Simulation summary

Calculations on Cs2YZn3F12 [R-3m] with r2SCAN yield a bare intraband plasma frequency ħω_p of 1.36 eV, a lowest bare plasma energy over all polarisations of 0.09 eV, a lowest plasmon energy ħω_pl of 1.37 eV, a spectral width of the transmission window above the plasmon of 6.84 eV, a solar absorptance α_s (opaque) of 83 % and a fraction of daylight transmitted by a 10-nm-thick film of 97 %.

With SCAN, we obtain for Bi2Ru2O7 [Fd-3m] a net magnetic moment μ of 0.00 μB per atom.

Calculations on Zr2Ir3In2 [R-3m] with r2SCAN (remark: metallic, and in good metals electrons carry most of the heat) yield a Wiedemann–Franz estimate of the electron thermal conductivity in PBEsol at 300 K of 44 W/mK, a bulk modulus divided by modulus of rigidity of 2.94, a longitudinal wave velocity of 4.38 km/s, a sound velocity v_T (shear mode) of 2.12 km/s, a Debye-averaged speed of sound of 2.38 km/s, a Debye temp. of 265 K and a minimum lattice thermal conductivity of 0.67 W/mK.

With r2SCAN, we obtain for Mg16Cr7N24Te [Pm] a formation energy of -0.78 eV per atom.

Calculations on Au5Ag [Cmmm] (-0.5% uniaxial strain along [010]) with PET-OMAD-S (machine-learned potential) yield a lowest q = 0 optical phonon frequency ν_opt (minus sign if imaginary) of 69.67 cm-1.

With HSE06, we obtain for LaPdScSe3 [P21/m] a calculated minimum direct energy gap of 0.33 eV, a calculated band gap with SOC of 0.21 eV and a calculated lowest direct bandgap including spin-orbit interaction of 0.33 eV.

With r2SCAN, we obtain for CaY2Au2 [P4/mbm] a shear modulus G of 10.9 GPa, a Young modulus of 31.1 GPa, a negative ratio of transverse to axial strain of 0.42, a calculated density of 7.87 g/cm^3, a modulus of hydrostatic compression of 68.5 GPa and an A_U of 4.6.

Calculations on LiYF4 (YLF) [I4_1/a] (at 300 K) with r2SCAN yield a lattice thermal conductivity κ_L of an individual 100 nm crystallite along the a axis of 3.6 W/mK, a phonon thermal conductivity in the b direction inside one 100 nm grain of 3.6 W/mK and a lattice contribution to the thermal conductivity along c within one grain of size 100 nm of 4.8 W/mK.

With OFR2, we obtain for Ge3Bi2Se6 [R3m] a DOS within ~0.4 eV of E_F of 0.187 states/eV per atom.

Calculations on GaN with a Ho0.6Ta0.4O1.9 overlayer with r2SCAN with hybrid band edges (remark: a learned potential made the glass; this method failed a lab check: barrier for electrons; 4f levels left out) yield a CBO (insulator relative to the semiconductor) of 1.592 eV.

With r2SCAN, we obtain for Sc2Rh5Ga [Pbam] a principal EFG component V_zz at the Sc site of 0.46 ×10²¹ V/m², an EFG asymmetry parameter η at the Sc site of 0.39, a magnitude of C_Q(Sc) of 2.43 MHz, a maximum scandium nuclear quadrupole resonance (NQR) frequency of 0.513 MHz, a principal EFG component V_zz at the Ga site of 3.86 ×10²¹ V/m² and an EFG asymmetry parameter η at the Ga site of 0.99.

With r2SCAN, we obtain for ZrGeSi [Cmcm] a bulk modulus B_0 of 124 GPa.

Calculations on Y2H2IBr3 [P3m1] with r2SCAN+rVV10 yield a minimum yttrium–hydrogen bond distance d_min of 2.23 Å, a minimum yttrium–bromine bond distance d_min of 2.92 Å, a minimum hydrogen–bromine bond distance d_min of 2.93 Å and a minimum hydrogen–iodine bond distance d_min of 3.08 Å.

Calculations on CsKGeTeS2 [C2/m] with r2SCAN+rVV10 yield a Ge 4p electron count per atom (filled states) of 2.3, a Te 5s electron count per atom (filled states) of 1.8, a tellurium 5s band centre (filled states only, valence band top at zero) of -9.78 eV, a Te 5p electron count per atom (filled states) of 4.7, a tellurium 5p band centre (filled states only, valence band top at zero) of -0.96 eV and a S 3p electron count per atom (filled states) of 4.8.

Calculations on a vanadium dopant on a Cd site in HgCd2SeS2 [Cmc2_1] with r2SCAN+rVV10 with HSE06 band edges (remark: further charges may be stable) yield a number of unpaired electrons per defect of charge +3 of 0.00, a number of unpaired electrons per defect of charge +2 of 1 and a number of unpaired electrons per defect of charge +1 of 2.

With r2SCAN, we obtain for Mn2PdAl3 [P4/mmm] a C11 of 183 GPa, a C12 of 39.8 GPa, a C13 of 88.2 GPa, a C33 of 139 GPa, a C44 of 111 GPa and a C66 of 83.2 GPa.

With r2SCAN, we obtain for K2S2O5 [P2_1/m] (remark: without LO-TO splitting) an ω_max(Γ) of 1177 cm-1.

With r2SCAN+D3(BJ)-ATM, we obtain for MgY2SiO6 [I4/m] (remark: doubtful: it includes the strain energy of another functional's geometry) a formation energy of -3.46 eV per atom.

With r2SCAN+rVV10 with HSE06 band edges, we obtain for a N dopant on a S site (N_S) in CdI2-type hafnium disulfide a transition level ε(0/−) measured from the VBM of 0.03 eV and a transition level ε(0/−) measured down from the CBM of 1.83 eV.

With r2SCAN+rVV10, we obtain for tetragonal PbTiO3 (100) deposited on tetragonal KrF2 (101) a work of separation W_sep of 0.989 J m⁻², a shortest nearest-neighbor distance across the interface of 1.78 Å and an interface dipole (ID) of -2.41 eV.

With HSE06, we obtain for double perovskite barium manganese tungstate [Fm-3m] a size of the largest magnetic moment inside any manganese atomic sphere of 4.26 μ_B. Measurements on it find an ordered moment of 4.5 μB (cubic double perovskite, for Mn, 2 K, neutron powder diffraction).

With r2SCAN+rVV10, we obtain for Bi2O2IBr [P4mm] an energy separation ΔE to the next valence band of 0.39 eV.

Calculations on VFeAs2 [Pmc2_1] with optB86b-vdW yield a net magnetic moment μ of 0.44 μB per atom.

With r2SCAN with spin–orbit coupling, we obtain for holes in CaGa2 [P63/mmc] (remark: The undoped crystal's own electrons and holes change the coefficient by 10 μV/K or more up to 10²⁰ per cm³ at 300 K, up to 10²⁰ at 600 K and up to 10²¹ at 900 K, and the second set's often at heavier doping and lower temperature too. Those values, of which some even have their sign reversed, hang on the overlap, and on giving electrons and holes the same relaxation time. r2SCAN can close a real gap. HSE06 gives these bands no gap) a thermoelectric power at 600 K and a carrier density of 1e+18 cm⁻³ of -26 μV K⁻¹, a thermoelectric power at 600 K and a carrier density of 1e+19 cm⁻³ of -26 μV K⁻¹, a thermoelectric power at 600 K and a carrier density of 1e+20 cm⁻³ of -22 μV K⁻¹ and a thermoelectric power at 600 K and a carrier density of 1e+21 cm⁻³ of 23 μV K⁻¹.